Simulation summary

Formula  Space group  Case  experiment  Method  Remark  Top optical phonon [cm⁻¹]
Nb2Ba2O7  C2/m, monoclinic  under uniaxial strain of -3% in the [010] direction  -  r²SCAN  without LO-TO splitting  888
Zn2La2AsSbO2  P4mm, tetragonal  biaxially strained by +2.4% in the (001) plane  -  MACE-MPA-0 (machine-learned potential)  without LO-TO splitting  399
SiAsSe3  R-3, rhombohedral  -  -  r²SCAN+rVV10  without LO-TO splitting  545
InCoMn2N  P4/mmm, tetragonal  -  -  SevenNet-l3i5 (machine-learned potential)  without LO-TO splitting  519
cubic SRO  -  -  -  r²SCAN  has imaginary modes; without LO-TO splitting  578
Hf3ZrO8  P-4m2  -1% biaxial strain in the (110) plane  -  GGA-PBEsol  without LO-TO splitting  675
yttrium orthovanadate  Cmcm, orthorhombic  -  YVO4 (I41/amd): highest zone-centre phonon 891.1 cm⁻¹ (Raman)  r²SCAN  has imaginary modes; without LO-TO splitting  942
MgAgNiAl  F-43m  -  -  EAM (force field)  without LO-TO splitting  294
Pb2LiB5O10  P21/m, monoclinic  -  -  r²SCAN  without LO-TO splitting  1421
AlCuRu2  I4/mmm, tetragonal  at the lattice parameters of Pt2CuAl  -  r²SCAN  without LO-TO splitting  297
C4H6O6Zn  P21/c, monoclinic  -  -  r²SCAN+rVV10  without LO-TO splitting  3207
AgBiOTe  P4/nmm  -  -  GGA-PBEsol  doubtful: the differences between the cells may be largely numerical noise or rounding; without LO-TO splitting  363
m-tantalum trisulfide  -  -  -  r²SCAN+rVV10  without LO-TO splitting  508
GaInB2P4  Amm2, orthorhombic  -  -  BEEF-vdW  without LO-TO splitting  650
CsI2  C2/m, monoclinic  -  -  GGA-PBEsol  without LO-TO splitting  160
InAlK2O4  P2/m, monoclinic  -  -  GGA-PBEsol  without LO-TO splitting  544
Ti2GaN  R-3m  +1.5% shear strain between [1-100] and [0001]  -  r²SCAN  without LO-TO splitting  599
gallium(III) arsenide  P63/mmc, hexagonal  -  GaAs (F-43m): highest zone-centre phonon 269.1 cm⁻¹ (polycrystal, 295 K, micro-Raman)  GGA-PBEsol  without LO-TO splitting  159
As2TeSe2  R-3m  -  -  r²SCAN+rVV10  has imaginary modes; without LO-TO splitting  232
In2Al5P5N2  R3m  -  -  MACE-MPA-0 (machine-learned potential)  without LO-TO splitting  682
Bi3SbTe3  P21/m, monoclinic  -  -  PET-OMAD-S (machine-learned potential)  without LO-TO splitting  132
Cu5As  Cmmm, orthorhombic  -  -  r²SCAN  without LO-TO splitting  220
BiAlSe3  R3m  -  -  PET-OMAD-S+D3(BJ) (machine-learned potential)  without LO-TO splitting  327
ZnSrOSe  P63mc, hexagonal  -  -  r²SCAN  without LO-TO splitting  604